Computed values

We ran r²SCAN on tetragonal GaRhIrSc (space group No. 119) and found that its volume per atom is 14.9 Å³/atom.

We ran r²SCAN on TaFeRu2 (space group P4/mmm) and found that its ρ × λ (worst axis) is 51.4 ×10⁻¹⁶ Ω m².

We ran HSE06 on cubic IrTaSi (space group No. 216) and found that its stiffness matrix element C44 is 123.8 GPa, its Poisson's ratio ν$_H$ in the Hill approximation is 0.313, its longitudinal wave velocity of the polycrystalline aggregate is 5.358 km s⁻¹, its S-wave velocity of the polycrystalline material is 2.795 km s⁻¹ and its elastic-constant Debye temperature T$_D$ is 361.2 K.

When tetragonal Th$_2$MnN$_4$ (space group No. 139) is calculated with r²SCAN, the shortest Mn–N bond length is 1.90 Å and the shortest Th–N bond length is 2.37 Å.

We ran r²SCAN+rVV10 on Bi2AlS4Cl (space group C2/m) and found that its mean atoms-in-molecules (AIM) charge on Bi is 1.42 e, its mean atoms-in-molecules (AIM) charge on Al is 2.34 e, its mean atoms-in-molecules (AIM) charge on S is -1.12 e and its mean atoms-in-molecules (AIM) charge on Cl is -0.70 e.

When cubic Rb$_3$P$_6$N$_{11}$ (space group No. 213) is calculated with r²SCAN, the number of 4p electrons per rubidium atom in filled states is 6.0, the occupied Rb 4p band centre relative to the VBM is -9.89 eV, the number of 3p electrons per phosphorus atom in filled states is 1.5, the occupied P 3p band centre relative to the VBM is -6.80 eV, the number of 2p electrons per nitrogen atom in filled states is 4.4 and the occupied N 2p band centre relative to the VBM is -3.43 eV.

When Ac2FeRhO6 (space group P21/c) is calculated with r²SCAN+U shifted to the HSE06 gap, the long-wavelength index of refraction is 2.38, the high-frequency relative permittivity is 5.69, the RI at 589 nm is 2.53, the long-wavelength birefringence is 0.024, the birefringence Δn at 589 nm is 0.031 and the V$_d$ is 9.8.

When monoclinic CuLi$_5$O$_4$ (space group No. 12) ((100) plane strained biaxially by -0.5%) is calculated with HSE06, the lattice constant a is 4.620 Å, the unit cell dimension b is 9.100 Å, the unit-cell parameter c is 4.567 Å, the density is 2.904 g/cm3, the mean nearest-neighbor separation is 1.880 Å and the min. O–1NN distance is 1.838 Å.

We ran MACE-MPA-0 (machine-learned potential) on monoclinic Bi$_6$Ca$_3$Sr (space group No. 5) and found that its K$_0$ is 35 GPa.

When tetragonal Ga$_4$Si$_2$TeSe (space group No. 82) (at 4 GPa) is calculated with HSE12, the theoretical min. direct gap is 1.710 eV.

When the (001) surface of ZrTa5Ru6 (space group P2/m) (13.6 Å film) is calculated with r²SCAN+SOC, the WF is 4.66 eV.

Experimentally, unstrained WS2 (R3m) has a volume of 17.74 Å³/atom (diffraction). When 3R-WS2 (space group R3m) (+3.6% uniaxial strain along [11-20]) is calculated with LDA, the volume per atom is 17.1 Å³/atom.

When the (102) surface of AgCu2SbS4 (space group I-42m) is calculated with r²SCAN, the surface energy γ is 0.35 J m⁻².

When PdAu4Sn (space group C2/m) is calculated with r²SCAN, the CIE 1976 lightness is 82, the colour parameter a* is 1, the b* is 3 and the CIE 1976 a,b chroma is 3.

We ran r²SCAN on monoclinic IrRh$_5$Zr$_4$ (space group No. 12) and found that its DOS at E$_F$ with SOC is 0.40 per eV per atom and its cohesive energy per atom with spin-orbit coupling (SOC) is 6.37 eV per atom.

When cubic GaCr$_6$Si (space group No. 200) is calculated with r²SCAN, the K$_0$ is 94 GPa.

When HfMo$_2$(100) (Fd$\bar{3}$m) deposited on Cd$_2$GeAs$_4$(001) (Pnma) is calculated with r²SCAN+rVV10 (remark: this method failed a lab check: work of separation), the work per unit area to separate the interface into two free surfaces is 3.20 J m⁻².

We ran r²SCAN on hexagonal GaMnSc (space group No. 194) and found that its ΔE$_f$ is -0.46 eV per atom.

When orthorhombic Zn$_8$AuAg$_4$ (space group No. 25) is calculated with r²SCAN, the ΔE$_f$ is -0.03 eV per atom.

We ran r²SCAN + SOC on holes in trigonal MgGeSe$_2$ (space group No. 164) (remark: The undoped crystal's own electrons and holes change the coefficient by 10 μV/K or more up to 10¹⁸ per cm³ at 900 K, and the second set's often at heavier doping and lower temperature too. Those values hang on the gap, and on giving electrons and holes the same relaxation time. r2SCAN usually makes a gap too narrow. HSE06 gives these bands a gap of 1.33 eV) and found that its Seebeck coefficient (1e+18 cm⁻³ doping, 600 K) is 644 uV/K, its Seebeck coefficient (1e+19 cm⁻³ doping, 600 K) is 446 uV/K, its Seebeck coefficient (1e+20 cm⁻³ doping, 600 K) is 252 uV/K and its Seebeck coefficient (1e+21 cm⁻³ doping, 600 K) is 81 uV/K.

We ran r²SCAN+rVV10 on triclinic Ba$_2$Po$_3$ (space group No. 2) and found that its Po–Po nearest-neighbor distance is 3.23 Å and its shortest Ba–Po bond length is 3.55 Å.

When C7H16N2O4 (space group P21) is calculated with HSE06, the theoretical smallest direct band-gap energy E$_g$,dir is 6.33 eV and the theoretical band gap with SOC is 6.28 eV.

We ran r²SCAN+U on triclinic MnCrP$_2$O$_8$ (space group No. 1) and found that its ΔE$_{hull}$ is 79 meV per atom and its density is 3.53 g/cm3.

We ran r²SCAN+rVV10 with HSE06 band edges on Pr$_2$O$_3$(0001) (P$\bar{3}$m1) with an AuSn$_4$(001) (Ccce) overlayer (remark: this method failed a lab check: a barrier's change between two metals on one substrate; 4f levels left out) and found that its electron barrier height is 2.43 eV and its hole barrier height is 2.76 eV.